First-principles data

We ran the Bethe-Salpeter equation (on r²SCAN's bands) on Ba2HgWO6 in R-3 and found that its S1 exciton binding energy (BSE) is 0.499 eV, its E(first bright exciton) − E(S1) is 76 meV, its total oscillator strength f_tot of the first bright exciton is 0.41 per nm³, its first bright exciton's oscillator strength in its most strongly absorbed polarisation is 0.6 per nm³ and its singlet–triplet energy gap ΔEST is 204.8 meV.
When Fe₂V₂O₇ in P1̄ is calculated with r2SCAN meta-GGA, the maximum local magnetic moment is 3.68 μ_B, the μ_0M_s is 0.83 T, the absolute value of the spin polarization at EF is 100 % and the E(lowest non-FM order) − E(FM) is -25 meV per magnetic atom.
When BiI3-type vanadium(III) bromide is calculated with HSE06 hybrid DFT, the theoretical minimum direct energy gap is 2.52 eV.
When Ga3IrSeS2 in Cm (start: r²SCAN) is calculated with G0W0 from r²SCAN, the lowest direct r2SCAN+G0W0 bandgap is 2.69 eV and the r2SCAN-based G0W0 direct–fundamental gap difference is 0.29 eV.
When Ru₃Ir in Pmm2 (+1.5% equibiaxial strain in (010), other strain components zero) is calculated with GGA-PBEsol, the near-Fermi-level density of states (DOS, window half-width ≈ 0.2 eV) is 0.818 states/eV per atom, the Fermi-surface average of vF is 5.740 10⁵ m/s, the E(ε) − E(0) is 15.40 meV per atom and the average of the two in-plane principal stresses (tension taken as positive) is 11.81 GPa.
We ran r²SCAN+rVV10 on GdO(OH) in R-3m and found that its ρ is 6.60 g/cc, its decomposition energy (negative if stable) is 33 meV per atom and its cohesive energy of the solid is 5.88 eV atom⁻¹.
When RbBaBi in Pnma is calculated with r²SCAN+rVV10, the ΔEf is -0.84 eV atom⁻¹.
When thallium bismuth selenide in P3m1 is calculated with r²SCAN with spin-orbit coupling, the r²SCAN single-axis weight of the spin polarisation at the bottom of the conduction band is 50 %, the CB-edge spin splitting Δc from r2SCAN is 78 meV, the fraction of the valence-band-edge spin texture along a single axis (r2SCAN) is 50 %, the r²SCAN spin-splitting energy ΔE at the VBM is 69 meV and the Rashba coupling strength αR at the bottom of the conduction band in r2SCAN is 1.83 eV Å.
As measured, unstrained YIn3 (Pm-3m) has a resistivity of 8 μΩ cm (single crystal, 295 K, four-wire resistance). When AuCu3-type YIn3 in Pm-3m (+0.5% biaxial strain in the (001) plane) is calculated with GGA-PBEsol, the 300 K lattice-scattering resistivity in the basal plane is 13.16 μΩ cm, the phonon-limited resistivity along the c axis at 300 K is 12.54 μΩ cm, the total EPC strength λ is 0.468 and the electron MFP at 300 K is 9.499 nm.
We ran r²SCAN+rVV10 on KCuSe in P6₃/mmc and found that its ρ is 4.27 g/cc, its decomposition energy (negative if stable) is 11 meV per atom and its cohesive energy of the solid is 3.39 eV atom⁻¹.
When ordered Na₀.₆₂₅Li₀.₃₇₅NbO₃ in R3 is calculated with r2SCAN meta-GGA, the ρ is 4.53 g/cc, the decomposition energy (negative if stable) is 16 meV per atom and the cohesive energy of the solid is 5.99 eV atom⁻¹.
We ran r2SCAN meta-GGA on ScPt₂Ga in Pnma and found that its atomic volume is 16.8 Å3/atom.